Simulation summary

Task: estimate the GGA-PBEsol result for half-Heusler YNiBi.
Answer: directionally averaged linear coefficient of thermal expansion (CTE) at room temperature 11.41 ppm/K, Grüneisen coefficient at a temperature of 300 K 1.690, C<sub>p</sub>(300 K) 73.20 J/(mol K) and entropy S at T = 298.15 K 111.78 J/(mol K)

Task: estimate the PBEsol+DMFT at 600 K with a fixed double counting, paramagnetic result for C15 ScCo<sub>2</sub> (double counting: fixed, kelvin: 600).
Answer: paramagnetic DMFT band gap 0.0 eV, effective mass enhancement from dynamical mean-field theory 1.6, DMFT Sommerfeld coefficient C<sub>el</sub>/T per formula unit 11.5 mJ/(mol K²), largest screened local moment along one axis from paramagnetic DMFT 0.3 μB and largest single-axis instantaneous local moment from dynamical mean-field theory 1.48 μB
Experiment gives ScCo2 (MgCu2 type, Fd-3m) a band gap of 0 eV (a metal, no gap). Experiment gives ScCo2 (Fd-3m) a Sommerfeld coefficient of 18.39 mJ/(mol K²) (zero field, at 0 K, low-temperature heat capacity).

Task: estimate the PBEsol, quasi-harmonic to first order, at constant pressure, with the electrons' part, if any result for Lu2SnC (P63/mmc).
Answer: isobaric heat capacity C<sub>p</sub> at room temperature (PBEsol) 92.4 J/(mol K)

Q: What does PBEsol, quasi-harmonic to first order, at constant pressure, with the electrons' part, if any give for Sc<sub>2</sub>Ti<sub>2</sub>B<sub>5</sub>C (P-3m1)?
A: The isobaric heat capacity C<sub>p</sub> at room temperature (PBEsol) is 162 J/(mol K).

Task: estimate the harmonic phonons (r2SCAN+U, with PBE+U's Born charges) result for LiMnO2 (Pmmn).
Answer: S<sub>vib</sub> (298 K, r2SCAN+U) 68.8 J/(mol K), lowest vibrational frequency among modes that double the unit cell (r2SCAN with Hubbard U, negative for an unstable mode) 84 1/cm, upper limit over lower limit of the lowest-frequency gap in the r2SCAN+U phonon spectrum (set to 1 without a gap) 1, highest zone-centre mode frequency from r²SCAN+U, neglecting LO–TO splitting 658 1/cm, wavenumber of the largest imaginary mode at the r²SCAN+U level (written as negative, 0 if absent) 0 1/cm and r2SCAN+U frequency of the lowest zone-center optical mode (imaginary reported as negative) 94 1/cm
Experimentally, LiMnO2 (Pmmn) has a highest zone-centre phonon of 657 cm⁻¹ (powder, Raman).

Task: estimate the GGA-PBEsol result for Zr2TaC2N (P-3m1).
Answer: lowest optical phonon frequency at Γ (imaginary shown as negative) 134.4 1/cm, directionally averaged linear coefficient of thermal expansion (CTE) at room temperature 5.438 ppm/K, basal-plane linear expansion coefficient α<sub>⊥</sub> at room temperature 4.882 ppm/K, c-axis coefficient of thermal expansion (CTE) at room temperature 6.551 ppm/K, Grüneisen coefficient at a temperature of 300 K 1.710 and C<sub>p</sub>(300 K) 114.96 J/(mol K)

Q: What does a learned potential, harmonic, at constant volume, on a structure that the potential relaxed and DFT didn't give for Li<sub>2</sub>HfCl<sub>4</sub>F<sub>2</sub> (I4/mmm)?
A: The MLIP harmonic C<sub>V</sub>(298 K) is 197.1 J/(mol K).

Q: What does GGA-PBEsol give for MgCaO<sub>2</sub> (R-3m)?
A: The entropy S at T = 298.15 K is 69.52 J/(mol K).

Task: estimate the PET-OMAD, anharmonic (SCPH), on a structure that the potential relaxed and DFT didn't result for AgSn<sub>4</sub>Te<sub>4</sub>I (I4/m) (temperature: 600).
Answer: SCPH phonon free energy at 600 K using a machine learning interatomic potential -272.8 meV per atom, vibrational entropy at 600 K from SCPH with a machine-learning potential 687 J/(mol K) and onset temperature of phonon stability (SCPH, ML potential) 0.0 K

Q: What does a learned potential, harmonic, at constant volume, on a structure that the potential relaxed and DFT didn't give for LiCd<sub>2</sub>AlS<sub>4</sub> (I-4)?
A: The MLIP harmonic C<sub>V</sub>(298 K) is 173.6 J/(mol K).

Task: estimate the PBEsol, harmonic result for BaCd<sub>2</sub>Sb<sub>2</sub> (P-3m1) (element: Ba).
Answer: edge ratio ν<sub>high</sub>/ν<sub>low</sub> of the lowest-frequency vibrational band gap calculated with PBEsol (1 if no gap opens) 1, ZPE (PBEsol) 17.1 meV per atom, phonon entropy at 298 K calculated with the PBEsol functional 239.0 J/(mol K), normalized first moment of the Ba partial phonon DOS (PBEsol) 80 1/cm, PBEsol ⟨F⟩ of Ba 57 N/m and 1D u<sub>rms</sub> (Ba, 0 K, PBEsol) 0.0419 Å

Task: estimate the PBEsol+DMFT at 600 K with a fixed double counting result for NiTa<sub>3</sub>S<sub>6</sub> (Cm) (double counting: fixed, kelvin: 600).
Answer: share of the density of states projected onto magnetic ions at the poorer gap edge in dynamical mean-field theory (0 if there is no gap or a wide band sets it) 0.0 % and electronic heat capacity coefficient by DMFT 38 mJ/(mol K²)

Q: What does GGA-PBEsol give for fcc Ca (Fm-3m)?
A: The directionally averaged linear coefficient of thermal expansion (CTE) at room temperature is 20.28 ppm/K, the Grüneisen coefficient at a temperature of 300 K is 1.066, the C<sub>p</sub>(300 K) is 25.61 J/(mol K) and the entropy S at T = 298.15 K is 42.18 J/(mol K).
In experiments on it, the linear thermal expansion coefficient is 22.5 10⁻⁶/K (298 K), the Grüneisen parameter is 1.16, the heat capacity is 25.31 J/(mol K) (α, fcc, 298 K) and the standard entropy is 41.6 J/(mol K) (fcc, 298 K).

Task: estimate the GGA-PBEsol result for wurtzite ZnS (P6<sub>3</sub>mc) (at 10 GPa).
Answer: lowest optical phonon frequency at Γ (imaginary shown as negative) 55.11 1/cm, directionally averaged linear coefficient of thermal expansion (CTE) at room temperature 1.680 ppm/K, basal-plane linear expansion coefficient α<sub>⊥</sub> at room temperature 2.021 ppm/K, Grüneisen coefficient at a temperature of 300 K 0.291, C<sub>p</sub>(300 K) 43.60 J/(mol K) and entropy S at T = 298.15 K 56.42 J/(mol K)
In experiments on ZnS (F-43m) at ambient pressure, the heat capacity is 46 J/(mol K) (298.15 K, evaluated table of thermochemical data). In experiments on ZnS (phase not stated) at ambient pressure, the Grüneisen parameter is 0.63 (298 K). In experiments on ZnS (sphalerite, F-43m) at ambient pressure, the standard entropy is 57.7 J/(mol K) (298.15 K). In experiments on ZnS (wurtzite 2H, P63mc) at ambient pressure, the linear thermal expansion coefficient is 6.2 10⁻⁶/K (298 K, average coefficient).

Q: What does PBEsol, quasi-harmonic to first order, at constant pressure give for PaTaMo<sub>2</sub> (Fm-3m)?
A: The isobaric heat capacity C<sub>p</sub> at room temperature (PBEsol) is 100.0 J/(mol K).

Q: What does PBEsol, harmonic, at constant volume give for ordered Cd<sub>0.5</sub>Zn<sub>0.5</sub>Te (R3m)?
A: The constant-volume heat capacity at 298 K (PBEsol, harmonic approximation) is 48.4 J/(mol K).

Q: What does GGA-PBEsol give for rock-salt HfC (Fm-3m) (at 8 GPa)?
A: The directionally averaged linear coefficient of thermal expansion (CTE) at room temperature is 4.491 ppm/K, the Grüneisen coefficient at a temperature of 300 K is 1.497, the C<sub>p</sub>(300 K) is 37.10 J/(mol K) and the entropy S at T = 298.15 K is 37.46 J/(mol K).
Experimentally, HfC (Fm-3m) at ambient pressure has a heat capacity of 34.43 J/(mol K) (298 K) and a standard entropy of 40.1 J/(mol K) (298 K). Experimentally, HfC (fcc, Fm-3m) at ambient pressure has a linear thermal expansion coefficient of 6.6 10⁻⁶/K.

Task: estimate the PBEsol, harmonic result for Zr<sub>6</sub>RuBi<sub>2</sub> (P-62m) (element: Ru).
Answer: edge ratio ν<sub>high</sub>/ν<sub>low</sub> of the lowest-frequency vibrational band gap calculated with PBEsol (1 if no gap opens) 1.12, ZPE (PBEsol) 24.2 meV per atom, phonon entropy at 298 K calculated with the PBEsol functional 350.1 J/(mol K), normalized first moment of the Ru partial phonon DOS (PBEsol) 112 1/cm, PBEsol ⟨F⟩ of Ru 88 N/m and 1D u<sub>rms</sub> (Ru, 0 K, PBEsol) 0.043 Å

Q: What does PET-OMAD-S (machine-learned potential) give for AuCu<sub>2</sub> (Fd-3m)?
A: The lowest optical phonon frequency at Γ (imaginary shown as negative) is 49.15 1/cm, the directionally averaged linear coefficient of thermal expansion (CTE) at room temperature is 18.44 ppm/K, the Grüneisen coefficient at a temperature of 300 K is 2.937, the C<sub>p</sub>(300 K) is 74.85 J/(mol K) and the entropy S at T = 298.15 K is 118.50 J/(mol K).

Q: What does PBEsol, harmonic give for Hf<sub>2</sub>TaGe<sub>2</sub> (P4/mbm) (element: Ge)?
A: The edge ratio ν<sub>high</sub>/ν<sub>low</sub> of the lowest-frequency vibrational band gap calculated with PBEsol (1 if no gap opens) is 1.25, the ZPE (PBEsol) is 30.3 meV per atom, the phonon entropy at 298 K calculated with the PBEsol functional is 168.5 J/(mol K), the normalized first moment of the Ge partial phonon DOS (PBEsol) is 212 1/cm, the PBEsol ⟨F⟩ of Ge is 204 N/m and the 1D u<sub>rms</sub> (Ge, 0 K, PBEsol) is 0.0349 Å.

Task: estimate the PBEsol, harmonic result for UScB4 (P6/mmm).
Answer: phonon entropy at 298 K calculated with the PBEsol functional 84.6 J/(mol K), lowest cell-doubling zone-boundary phonon frequency from PBEsol (imaginary frequencies given as negative) 81 1/cm, ω<sub>max</sub>(Γ) (PBEsol, no NAC) 845 1/cm, PBEsol mean phonon frequency ⟨ω⟩ 476 1/cm, ZPE (PBEsol) 88.4 meV per atom and edge ratio ν<sub>high</sub>/ν<sub>low</sub> of the lowest-frequency vibrational band gap calculated with PBEsol (1 if no gap opens) 1.17

Q: What does GGA-PBEsol give for Ga<sub>2</sub>AlP<sub>2</sub>Sb (I-4m2)?
A: The lowest optical phonon frequency at Γ (imaginary shown as negative) is 62.56 1/cm, the directionally averaged linear coefficient of thermal expansion (CTE) at room temperature is 4.802 ppm/K, the Grüneisen coefficient at a temperature of 300 K is 0.637, the C<sub>p</sub>(300 K) is 133.92 J/(mol K) and the entropy S at T = 298.15 K is 173.76 J/(mol K).

Task: estimate the GGA-PBEsol result for D022 NbAl3 (I4/mmm).
Answer: lowest optical phonon frequency at Γ (imaginary shown as negative) 174.4 1/cm, directionally averaged linear coefficient of thermal expansion (CTE) at room temperature 8.724 ppm/K, basal-plane linear expansion coefficient α<sub>⊥</sub> at room temperature 8.167 ppm/K, c-axis coefficient of thermal expansion (CTE) at room temperature 9.837 ppm/K, Grüneisen coefficient at a temperature of 300 K 1.509 and C<sub>p</sub>(300 K) 88.48 J/(mol K)

Q: What does GGA-PBEsol give for YB<sub>2</sub>C<sub>2</sub> (P4/mbm)?
A: The lowest optical phonon frequency at Γ (imaginary shown as negative) is 157.4 1/cm, the directionally averaged linear coefficient of thermal expansion (CTE) at room temperature is 5.938 ppm/K, the Grüneisen coefficient at a temperature of 300 K is 1.207, the C<sub>p</sub>(300 K) is 71.85 J/(mol K) and the entropy S at T = 298.15 K is 60.25 J/(mol K).

Q: What does GGA-PBEsol give for B3Sb2As (Imm2)?
A: The directionally averaged linear coefficient of thermal expansion (CTE) at room temperature is 4.399 ppm/K, the Grüneisen coefficient at a temperature of 300 K is 0.828, the C<sub>p</sub>(300 K) is 109.68 J/(mol K) and the entropy S at T = 298.15 K is 114.54 J/(mol K).

Q: What does a learned potential, quasi-harmonic to first order, at constant pressure, on a structure that the potential relaxed and DFT didn't give for Cu2S (Pbcm)?
A: The C<sub>p</sub> at room temperature (MLIP) is 72.0 J/(mol K).
As measured, Cu2S (chalcocite, P21/c) has a heat capacity of 76.32 J/(mol K) (298 K).

Task: estimate the PET-OMat, harmonic (on a structure that the potential relaxed and DFT didn't) result for MgV<sub>2</sub>O<sub>4</sub> (I-4).
Answer: upper-to-lower edge frequency ratio of the lowest phonon band gap (machine-learning potential, 1 if no gap) 1.14, zero-point vibrational energy (ZPVE) from a machine-learning interatomic potential 65.3 meV per atom, vibrational entropy at 298 K by a learned potential 136.5 J/(mol K) and MLIP harmonic C<sub>V</sub>(298 K) 134.4 J/(mol K)

Task: estimate the a learned potential, quasi-harmonic to first order, at constant pressure, on a structure that the potential relaxed and DFT didn't result for LaRh5Pd2In9 (Amm2).
Answer: C<sub>p</sub> at room temperature (MLIP) 418 J/(mol K)

Task: estimate the self-consistent phonons (a learned potential corrected by r2SCAN, on DFT's structure as the potential relaxed it when warm) result for NaCuTe (P4/nmm) (temperature: 300).
Answer: S<sub>vib</sub> (300 K, SCPH, r2SCAN-corrected MLIP) 129.6 J/(mol K), onset temperature of phonon stability (SCPH, ML potential corrected to r²SCAN) 110 K and anharmonicity score at room temperature for classical nuclei from SCPH with an r²SCAN-corrected ML potential 0.47

Task: estimate the PET-OMAD-S (machine-learned potential) result for Pd<sub>2</sub>ZrSi<sub>2</sub> (I4/mmm).
Answer: lowest optical phonon frequency at Γ (imaginary shown as negative) 105.9 1/cm, directionally averaged linear coefficient of thermal expansion (CTE) at room temperature 10.07 ppm/K, Grüneisen coefficient at a temperature of 300 K 2.087, C<sub>p</sub>(300 K) 113.95 J/(mol K) and entropy S at T = 298.15 K 146.05 J/(mol K)

Task: estimate the PET-OMAD-S (machine-learned potential) result for D022 NbPd<sub>3</sub> (I4/mmm).
Answer: lowest optical phonon frequency at Γ (imaginary shown as negative) 146.2 1/cm, directionally averaged linear coefficient of thermal expansion (CTE) at room temperature 10.71 ppm/K, basal-plane linear expansion coefficient α<sub>⊥</sub> at room temperature 9.801 ppm/K, c-axis coefficient of thermal expansion (CTE) at room temperature 12.52 ppm/K, Grüneisen coefficient at a temperature of 300 K 2.538 and C<sub>p</sub>(300 K) 97.56 J/(mol K)

Task: estimate the a learned potential, harmonic, on a structure that the potential relaxed and DFT didn't result for Pd<sub>8</sub>Pt<sub>11</sub>Zn<sub>5</sub> (P4/mmm).
Answer: upper-to-lower edge frequency ratio of the lowest phonon band gap (machine-learning potential, 1 if no gap) 1, zero-point vibrational energy (ZPVE) from a machine-learning interatomic potential 25.9 meV per atom and vibrational entropy at 298 K by a learned potential 888 J/(mol K)